Computed values

Calculations on Fe3(PO4)2 (space group P21/c, no. 14) with HSE06 yield a calculated E_gap of 3.7 eV.
Calculations on ordered GeBr1.5Cl0.5 (space group P21, no. 4) with HSE06 yield a calculated E_gap of 2.5 eV.
Calculations on zinc-blende BP (space group F-43m) (+3% biaxial strain in the (001) plane, other dimensions held) with PBE0 yield a calculated E_gap of 2.4 eV. In the lab, unstrained BP (adamantine, F-43m) shows a band gap of 2.0 eV (300 K).
With HSE06, we obtain for TaI2Cl2 (space group Immm, no. 71) a calculated E_gap of 0.7 eV.
With HSE06@PBE, we obtain for BeHgZn2Te4 (space group C2, no. 5) a calculated E_gap of 1.8 eV.
With r²SCAN, we obtain for TiAgAu2Sn2 (space group I-42d, no. 122) a calculated E_gap of 0.0 eV.
With r²SCAN+rVV10, we obtain for Na2Pd3S4 (space group Fmmm) a calculated E_gap of 0.5 eV.
Calculations on RaAcTl2 (space group P4/mmm, no. 123) with r²SCAN yield a calculated E_gap of 0.0 eV.
With B3LYP, we obtain for LaScO3 (space group P-6m2) a calculated E_gap of 3.3 eV. Measurements on LaScO3 (Pnma) find a band gap of 6.0 eV (onset of optical conductivity).
Calculations on rhombohedral LaOF (space group R-3m, no. 166) with HSE06@PBE yield a calculated E_gap of 6.6 eV.
Calculations on wurtzite CuH with r²SCAN yield a calculated E_gap of 0.8 eV.
With HSE06, we obtain for Cu2MoTe4 (space group I-42m, no. 121) a calculated E_gap of 0.8 eV.
Calculations on Rb2NiP2 (space group Cmcm) with HSE06 with spin-orbit coupling yield a calculated E_gap of 1.9 eV.
With r²SCAN, we obtain for CaC2 (space group R-3m, no. 166) a calculated E_gap of 3.1 eV.
Calculations on ZnTe (space group P63/mmc) with LDA yield a calculated E_gap of 0.0 eV. Experiment gives ZnTe (F-43m) a band gap of 2.26 eV (298 K).
Calculations on SiSeS (space group I212121, no. 24) with HSE06 yield a calculated E_gap of 3.5 eV.
Calculations on α-MoO3·H2O with HSE06 yield a calculated E_gap of 4.7 eV.
Calculations on defect chalcopyrite HgGa2S4 (space group I-4, no. 82) with LDA yield a calculated E_gap of 1.6 eV. In the lab, it shows a band gap of 2.84 eV (single crystal, photoelectric measurements).
With PBEsol, we obtain for CaI2 (space group Pnnm) a calculated E_gap of 3.3 eV. Measurements on CaI2 (P-3m1) find a band gap of 6.0 eV.
Calculations on ordered Mg2Si0.75Ge0.25 (space group Pm-3m, no. 221) with PBEsol yield a calculated E_gap of 0.0 eV.
With PBEsol, we obtain for Ba2TiSnO6 (space group Fm-3m, no. 225) (biaxial ε∥ = +1.6%, (001) plane) a calculated E_gap of 2.8 eV.
With PBE, we obtain for Cs4ZnO3 (space group C2/c, no. 15) a calculated E_gap of 1.7 eV.
With HSE06, we obtain for BaCaSn2O6 (space group Pmc21, no. 26) a calculated E_gap of 3.4 eV.
Calculations on Li8HgCd3Cl16 (space group C2/m) with r²SCAN+rVV10 yield a calculated E_gap of 3.2 eV.
With PBEsol, we obtain for wurtzite InN (biaxial ε∥ = +1.2%, (0001) plane) (remark: doubtful: the gap is so narrow that the bands may be crossed or inverted) a calculated E_gap of 0.0 eV. As measured, unstrained InN (P63mc) has a band gap of 0.7 eV (approximate).
With HSE06, we obtain for Cs2TeI6 (space group Fm-3m, no. 225) a calculated E_gap of 1.7 eV. In the lab, it shows an optical gap of 1.59 eV (approximate, UV-visible diffuse reflectance).
With PW91, we obtain for Al3AsSb2 (space group I-4m2, no. 119) a calculated E_gap of 0.9 eV.
With PBE0@PBE, we obtain for Hf3SnS8 (space group P-3m1, no. 164) (biaxial ε∥ = +3%, (0001) plane) a calculated E_gap of 2.4 eV.
Calculations on K3CuAg2P2 (space group C2/m) with HSE06 yield a calculated E_gap of 1.8 eV.
Calculations on CuAuIn2 (space group Cmmm) with LDA yield a calculated E_gap of 0.0 eV.
Calculations on zinc-blende CdS with GW (G₀W₀@PBE) yield a calculated E_gap of 1.9 eV. Experimentally, it has a band gap of 2.42 eV (sphalerite, 298 K).
Calculations on SrCa2I6 (space group P-31m, no. 162) with r²SCAN+rVV10 yield a calculated E_gap of 4.1 eV.